Calculations on orthorhombic MgSiN2 in Pna21 with hybrid DFT (HSE06) yield a lattice thermal conductivity along a at 300 K by the Boltzmann equation in HSE06 of 53.47 W/(m K), a lattice thermal conductivity along b at 300 K by the Boltzmann equation in HSE06 of 61.01 W/(m K), a lattice thermal conductivity along c at 300 K by the Boltzmann equation in HSE06 of 60.48 W/(m K), a free path beyond which half of the heat is carried at 300 K by the Boltzmann equation in HSE06 of 216.7 nm, a mean lattice thermal conductivity with one isotope of each element at 300 K by the Boltzmann equation in HSE06 of 61.05 W/(m K) and a share of the heat-carrying phonons' scattering that is by four-phonon collisions at 300 K by the Boltzmann equation in HSE06 of 2.4 %. Experimentally, it has a thermal conductivity of 23 W/(m K) (ceramic, 300 K) and a thermal conductivity of 23 W/(m K) (polycrystal, 300 K).
Calculations on Ni2CuSn in I-4m2, #119 with hybrid DFT (HSE06) yield a computed band gap of 0.00 eV.
With DFT (r2SCAN), we obtain for ordered Ta0.4Nb0.6 in Fmmm, #69 a field gradient Vzz (Ta) of 3.29 ×10²¹ V/m², a field gradient's asymmetry (Ta) of 0.16, a quadrupole coupling size (Ta) of 252 MHz and a highest NQR line (Ta) of 53.9 MHz.
Calculations on holes in NaSH in P21/m with HSE06+SOC yield a highest power factor over relaxation time (300 K) of 29 ×10¹⁰ W/(m K² s), a highest power factor over relaxation time (600 K) of 63 ×10¹⁰ W/(m K² s) and a highest power factor over relaxation time (900 K) of 83 ×10¹⁰ W/(m K² s).
Calculations on the β-Ga2O3 (100)–SnP3 interface with DFT (r2SCAN) yield an interface energy of 1.18 J/m².
With DFT (r2SCAN), we obtain for La6RuAg5 in Cmmm a computed band gap of 0.00 eV.
Calculations on liberite (lithium beryllium silicate) (T/K = 600) with DFT (r2SCAN) yield a lattice thermal conductivity (a) of 12 W/(m K), a lattice thermal conductivity (b) of 11 W/(m K) and a lattice thermal conductivity (c) of 12 W/(m K).
With r2SCAN+rVV10, we obtain for tin disulfide in R-3m, #166 a field gradient Vzz (Sn) of 1.05 ×10²¹ V/m² and a field gradient's asymmetry (Sn) of 0.00.
With PBEsol+DMFT, we obtain for Ba2LaCoO6 in Fm-3m (+2% biaxial strain in the (001) plane) a largest lasting moment of a d shell in the paramagnet of 1.970 μB and a largest instantaneous moment of a d shell of 2.329 μB.
With r2SCAN+rVV10 with HSE06 band edges, we obtain for a PdF4 (110)/Si (111) stack a valence offset (film less substrate) of -1.40 eV and a conduction offset (film less substrate) of 0.44 eV.
With DFT (r2SCAN), we obtain for Co2FePaO6 in R3, #146 a mean spins with what they induce (Fe) of 4.87 μB.
Calculations on EuNiSi3 in I4mm, #107 (same cell size and shape as EuNiGe3) with BEEF-vdW yield a computed band gap of 0.00 eV.
With r2SCAN+rVV10, we obtain for La6FeBi2 in Fm-3m, #225 a states at the Fermi level per eV per atom of its element (La 5d) of 0.65, a states at the Fermi level per eV per atom of its element (La 4f) of 0.085, a states at the Fermi level per eV per atom of its element (Fe 3d) of 0.20, a states at the Fermi level per eV per atom of its element (Bi 6s) of 0.009 and a states at the Fermi level per eV per atom of its element (Bi 6p) of 0.089.
Calculations on CaRhSi3 in I4mm, #107 (same cell size and shape as CaRhGe3) with DFT (r2SCAN) yield a mean distance to the nearest neighbour of 2.590 Å and a mean distance from the Si site to its first shell of neighbours of 2.541 Å.
With DFT (r2SCAN), we obtain for B6P5N in P-62m a hole mass (harmonic mean over directions) of 0.246 m_e.
With DFT (r2SCAN), we obtain for Ti5Pt3O in P63/mcm a field gradient Vzz (O) of -3.26 ×10²¹ V/m², a field gradient's asymmetry (O) of 0.00, a quadrupole coupling size (O) of 2.02 MHz and a highest NQR line (O) of 0.605 MHz.